In the gas phase, tin has an electron affinity of 1.11 eV as a free atom. The element antimony has an electron affinity of 1.05 eV. In the gas phase, tellurium has an electron affinity of 1.97 eV as a free atom. The element iodine has an electron affinity of 3.06 eV.